Computed values

MgNiO$_{2}$ (space group P4/mmm), temperature: 300 by Boltzmann equation in PET-OMat, on a structure that the potential relaxed and DFT didn't -> mean lattice thermal conductivity at 300 K by the Boltzmann equation in a learned potential 32.06 W/(m K), lattice thermal conductivity in its best direction at 300 K by the Boltzmann equation in a learned potential 32.80 W/(m K), lattice thermal conductivity in its worst direction at 300 K by the Boltzmann equation in a learned potential 30.58 W/(m K), ratio of the best direction's lattice thermal conductivity to the worst's at 300 K by the Boltzmann equation in a learned potential 1.07, mean lattice thermal conductivity with one isotope of each element at 300 K by the Boltzmann equation in a learned potential 33.28 W/(m K), mean width of the phonons, as a share of their frequency, at 300 K by the Boltzmann equation in a learned potential 1.56 %
BaMgNiP2O8 (space group R3), temperature: 300 by Boltzmann equation in PET-OMat, on a structure that the potential relaxed and DFT didn't -> mean lattice thermal conductivity at 300 K by the Boltzmann equation in a learned potential 2.72 W/(m K), lattice thermal conductivity in its best direction at 300 K by the Boltzmann equation in a learned potential 3.43 W/(m K), lattice thermal conductivity in its worst direction at 300 K by the Boltzmann equation in a learned potential 1.31 W/(m K), ratio of the best direction's lattice thermal conductivity to the worst's at 300 K by the Boltzmann equation in a learned potential 2.62, mean lattice thermal conductivity with one isotope of each element at 300 K by the Boltzmann equation in a learned potential 2.74 W/(m K), mean width of the phonons, as a share of their frequency, at 300 K by the Boltzmann equation in a learned potential 2.16 %
ZnTiO3 (space group R3c), temperature: 300 by Boltzmann equation in PET-MAD, on a structure that the potential relaxed and DFT didn't -> mean lattice thermal conductivity at 300 K by the Boltzmann equation in a learned potential 5.32 W/(m K), lattice thermal conductivity in its best direction at 300 K by the Boltzmann equation in a learned potential 5.58 W/(m K), lattice thermal conductivity in its worst direction at 300 K by the Boltzmann equation in a learned potential 5.18 W/(m K), ratio of the best direction's lattice thermal conductivity to the worst's at 300 K by the Boltzmann equation in a learned potential 1.08, mean lattice thermal conductivity with one isotope of each element at 300 K by the Boltzmann equation in a learned potential 5.37 W/(m K), mean width of the phonons, as a share of their frequency, at 300 K by the Boltzmann equation in a learned potential 3.34 %
Sm$_{3}$AsO$_{7}$ (space group C2/m), temperature: 300 by Boltzmann equation in PET-OMat, on a structure that the potential relaxed and DFT didn't -> mean lattice thermal conductivity at 300 K by the Boltzmann equation in a learned potential 2.19 W/(m K), lattice thermal conductivity in its best direction at 300 K by the Boltzmann equation in a learned potential 2.67 W/(m K), lattice thermal conductivity in its worst direction at 300 K by the Boltzmann equation in a learned potential 1.67 W/(m K), ratio of the best direction's lattice thermal conductivity to the worst's at 300 K by the Boltzmann equation in a learned potential 1.60, mean lattice thermal conductivity with one isotope of each element at 300 K by the Boltzmann equation in a learned potential 2.20 W/(m K), mean width of the phonons, as a share of their frequency, at 300 K by the Boltzmann equation in a learned potential 2.29 %
SmCu3FeHfTi2O12 (space group P-1), temperature: 300 by Boltzmann equation in PET-OMat, on a structure that the potential relaxed and DFT didn't -> mean lattice thermal conductivity at 300 K by the Boltzmann equation in a learned potential 2.28 W/(m K), lattice thermal conductivity in its best direction at 300 K by the Boltzmann equation in a learned potential 2.79 W/(m K), lattice thermal conductivity in its worst direction at 300 K by the Boltzmann equation in a learned potential 1.95 W/(m K), ratio of the best direction's lattice thermal conductivity to the worst's at 300 K by the Boltzmann equation in a learned potential 1.43, mean lattice thermal conductivity with one isotope of each element at 300 K by the Boltzmann equation in a learned potential 2.29 W/(m K), mean width of the phonons, as a share of their frequency, at 300 K by the Boltzmann equation in a learned potential 5.55 %
AcAs (space group Fm-3m), temperature: 300 by Boltzmann equation in PET-MAD, on a structure that the potential relaxed and DFT didn't -> mean lattice thermal conductivity at 300 K by the Boltzmann equation in a learned potential 15.37 W/(m K), lattice thermal conductivity in its best direction at 300 K by the Boltzmann equation in a learned potential 15.37 W/(m K), lattice thermal conductivity in its worst direction at 300 K by the Boltzmann equation in a learned potential 15.37 W/(m K), ratio of the best direction's lattice thermal conductivity to the worst's at 300 K by the Boltzmann equation in a learned potential 1.00, mean lattice thermal conductivity with one isotope of each element at 300 K by the Boltzmann equation in a learned potential 15.37 W/(m K), mean width of the phonons, as a share of their frequency, at 300 K by the Boltzmann equation in a learned potential 0.50 %
VCoB3 (space group Cmcm), temperature: 300 by Boltzmann equation in PET-MAD, on a structure that the potential relaxed and DFT didn't (remark: without scattering by electrons; metallic, and in good metals electrons carry most of the heat; the lattice part leaves out scattering by electrons, so may be too high) -> mean lattice thermal conductivity at 300 K by the Boltzmann equation in a learned potential 35.89 W/(m K), lattice thermal conductivity in its best direction at 300 K by the Boltzmann equation in a learned potential 40.63 W/(m K), lattice thermal conductivity in its worst direction at 300 K by the Boltzmann equation in a learned potential 30.10 W/(m K), ratio of the best direction's lattice thermal conductivity to the worst's at 300 K by the Boltzmann equation in a learned potential 1.35, mean lattice thermal conductivity with one isotope of each element at 300 K by the Boltzmann equation in a learned potential 36.53 W/(m K), lattice thermal conductivity along a at 300 K by the Boltzmann equation in a learned potential 40.63 W/(m K)
SnSe$_{2}$ (space group I-42d), temperature: 300 by Boltzmann equation in PET-MAD, on a structure that the potential relaxed and DFT didn't -> mean lattice thermal conductivity at 300 K by the Boltzmann equation in a learned potential 1.70 W/(m K), lattice thermal conductivity in its best direction at 300 K by the Boltzmann equation in a learned potential 2.35 W/(m K), lattice thermal conductivity in its worst direction at 300 K by the Boltzmann equation in a learned potential 1.38 W/(m K), ratio of the best direction's lattice thermal conductivity to the worst's at 300 K by the Boltzmann equation in a learned potential 1.71, mean lattice thermal conductivity with one isotope of each element at 300 K by the Boltzmann equation in a learned potential 1.74 W/(m K), mean width of the phonons, as a share of their frequency, at 300 K by the Boltzmann equation in a learned potential 1.20 % [experiment: SnSe2 (P-3m1): thermal conductivity 6.9 W/(m K) (single crystal, in the basal plane, 300 K, laser flash)]
CuRhO$_{2}$ (space group R-3m), temperature: 300 by Boltzmann equation in PET-MAD, on a structure that the potential relaxed and DFT didn't -> mean lattice thermal conductivity at 300 K by the Boltzmann equation in a learned potential 49.55 W/(m K), lattice thermal conductivity in its best direction at 300 K by the Boltzmann equation in a learned potential 49.86 W/(m K), lattice thermal conductivity in its worst direction at 300 K by the Boltzmann equation in a learned potential 48.93 W/(m K), ratio of the best direction's lattice thermal conductivity to the worst's at 300 K by the Boltzmann equation in a learned potential 1.02, mean lattice thermal conductivity with one isotope of each element at 300 K by the Boltzmann equation in a learned potential 50.63 W/(m K), mean width of the phonons, as a share of their frequency, at 300 K by the Boltzmann equation in a learned potential 2.99 %
HgInPS (space group P3m1), temperature: 300 by Boltzmann equation in PET-MAD, on a structure that the potential relaxed and DFT didn't -> mean lattice thermal conductivity at 300 K by the Boltzmann equation in a learned potential 2.84 W/(m K), lattice thermal conductivity in its best direction at 300 K by the Boltzmann equation in a learned potential 3.25 W/(m K), lattice thermal conductivity in its worst direction at 300 K by the Boltzmann equation in a learned potential 2.03 W/(m K), ratio of the best direction's lattice thermal conductivity to the worst's at 300 K by the Boltzmann equation in a learned potential 1.60, mean lattice thermal conductivity with one isotope of each element at 300 K by the Boltzmann equation in a learned potential 2.85 W/(m K), mean width of the phonons, as a share of their frequency, at 300 K by the Boltzmann equation in a learned potential 3.05 %
CaPo (space group Fm-3m), temperature: 300 by Boltzmann equation in PET-MAD, on a structure that the potential relaxed and DFT didn't -> mean lattice thermal conductivity at 300 K by the Boltzmann equation in a learned potential 6.16 W/(m K), lattice thermal conductivity in its best direction at 300 K by the Boltzmann equation in a learned potential 6.16 W/(m K), lattice thermal conductivity in its worst direction at 300 K by the Boltzmann equation in a learned potential 6.16 W/(m K), ratio of the best direction's lattice thermal conductivity to the worst's at 300 K by the Boltzmann equation in a learned potential 1.00, mean lattice thermal conductivity with one isotope of each element at 300 K by the Boltzmann equation in a learned potential 6.17 W/(m K), mean width of the phonons, as a share of their frequency, at 300 K by the Boltzmann equation in a learned potential 3.00 %